Computed values

## 1T'''-MoS2 (P31m), (0001) surface
r²SCAN+rVV10 results
surface energy per unit area: 0.19 J/m2

## Ge1 Rb1 Sb1 (No. 186), NM calculation
r²SCAN+rVV10 results
volume: 33.5 Å³/atom

## hcp Hf
LDA results
volume: 20.9 Å³/atom
expt.: volume 22.35 Å³/atom (diffraction)

## 2H-SiGe, (0001) biaxial strain, ε∥ = -2.4%, ε⊥ = 0
GLLB-SC results
CBM effective mass: 0.27 mₑ

## Li4SeS (R-3m), 1 + 1 superlattice
r2SCAN results
directionally averaged hole effective mass (harmonic mean): 0.678 mₑ

## B2 Ge1 O6 Sr1 (No. 14)
r2SCAN results
calculated smallest direct gap: 5.19 eV

## wurtzite ZnS (No. 186), -3% [0001] uniaxial strain
PET-OMat-S (machine-learned potential) results
total energy per atom referenced to zero strain: 7.119 meV per atom
uniaxial normal stress (compression negative): -3.637 GPa

## Al3 B10 Mo2 (No. 191)
linear response in r²SCAN results
electron-phonon mass enhancement parameter λ at the r2SCAN level: 0.77

## L12 YIn3, under 8 GPa
PBEsol results
volume: 21.5 Å³/atom
expt.: YIn3 (Pm-3m) at ambient pressure: volume 24.33 Å³/atom (diffraction)

## V2MoB2 (P4/mbm)
r2SCAN results
formation energy: -0.68 eV atom⁻¹

## B1 F4 Rb1 (No. 141)
r2SCAN results
occupied Rb p-band center: -6.13 eV

## InZrS3Cl (P21/m)
r2SCAN results
net magnetic moment μ: 0.00 μ_B/atom

## LuReB4 (Cmmm)
PBEsol results
net magnetic moment μ: 0.00 μ_B/atom

## antifluorite Mg2Si, under biaxial strain of -0.5% in the (110) plane
r2SCAN results
volume: 20.9 Å³/atom
expt.: unstrained Mg2Si (Fm-3m): volume 21.34 Å³/atom (diffraction)

## B2 K1 O6 Ta1 (No. 26)
PBEsol results
density: 4.09 g/cm^3

## Mg4 O5 Pd1 (No. 12)
PBE results
bulk elastic modulus: 146 GPa

## Ag2 Mg1 Pd4 Pr2 (No. 12)
a learned potential, quasi-harmonic to first order, on a structure that the potential relaxed and DFT didn't results
average linear thermal expansion coefficient at 300 K (machine-learning potential): 15.5 ppm/K
mean linear thermal expansion coefficient from 300 to 1000 K predicted by a machine-learning potential: 15.8 ppm/K
average Grüneisen parameter at 300 K from a machine-learning potential: 2.10
αV KT (300 K, ML potential): 4.39 MPa/K

## Be1 S2 Zn1 (No. 115), +1% strain along [100], no Poisson relaxation
PBEsol results
mean NN distance: 2.174 Å
minimum distance from Be to its nearest neighbors: 2.129 Å
longest Be bond length in the first coordination shell: 2.138 Å

## Ba2 La1 O6 Os1 (No. 12)
r2SCAN results
net magnetic moment μ: 0.00 μ_B/atom

## InGa2PAs2 (I-4m2), (100) surface, 6.1 Å film
PET-OMat-S (machine-learned potential) results
surface energy per unit area: 0.57 J/m2

## hexagonal H2CdO2, under biaxial strain of -2.4% in the (0001) plane
LDA results
total energy per atom referenced to zero strain: 6.109 meV per atom
⟨σ∥⟩ (tension positive): -4.142 GPa

## B1 Cd1 F7 Mg1 (No. 148)
r²SCAN+rVV10 results
formation energy: -3.14 eV atom⁻¹

## Fe1 Mn4 Sb5 (No. 15)
r2SCAN results
highest magnetic moment on any atom: 3.82 μ_B
saturation magnetization: 0.96 T
magnitude of the spin polarization at the Fermi level: 6 %
energy of the lowest non-ferromagnetic order relative to the ferromagnetic state: 71 meV per magnetic atom

## Li1 O3 Os1 (No. 167), under biaxial strain of -1.5% in the (0001) plane
r2SCAN results
electronic density of states near the Fermi level (within about 0.2 eV): 0.547 states/eV per atom
total energy per atom referenced to zero strain: 4.390 meV per atom
⟨σ∥⟩ (tension positive): -4.738 GPa

## Cr2 Mn2 Ni1 Se6 (No. 148)
r2SCAN results
density: 5.76 g/cm^3
energy relative to competing phases: 65 meV per atom
E_coh per atom: 3.76 eV atom⁻¹

## cubic Na3SbSe4, (001) biaxial strain, ε∥ = +1.5%, ε⊥ = 0
PBEsol results
total energy per atom referenced to zero strain: 1.072 meV per atom
⟨σ∥⟩ (tension positive): 0.725 GPa

## Al1 O4 P1 (No. 9)
DD-r²SCANH results
minimum direct energy gap less the fundamental gap with the dielectric-dependent hybrid DD-r²SCANH: 0.00 eV

## Mg1 O3 Zn2 (No. 119), under biaxial strain of -1% in the (100) plane
r²SCAN+D3(BJ) results
calculated band gap: 1.96 eV
expt.: Mg1 O3 Zn2 (alloy, P63mc): band gap 3.99 eV (film, optical transmission)

## Ni7 Zr2 (No. 12)
r2SCAN results
net magnetic moment μ: 0.00 μ_B/atom

## Tl2S (P-3)
HSE06+D3 results
calculated smallest direct gap: 1.23 eV
calculated band gap in the presence of spin-orbit coupling: 0.79 eV
density: 8.83 g/cm^3
energy relative to competing phases: -78 meV per atom
expt.: Tl2S (R-3): band gap 1.0 eV (approximate), band gap 1.2 eV, density 8 g/cm³ (specific gravity)

## PdZn3 (I4/mmm)
r2SCAN results
bulk elastic modulus: 132 GPa

## Al1 In2 N3 (No. 119)
PBEsol results
calculated minimum direct band gap: 0.464 eV